Measurements on InTeI (P21/c, Z = 4, diffraction) yield a unit-cell volume of 467.6 Å³.
Measurements on LaCd (P4/mmm, Z = 1, diffraction) yield a unit-cell volume of 58.92 Å³.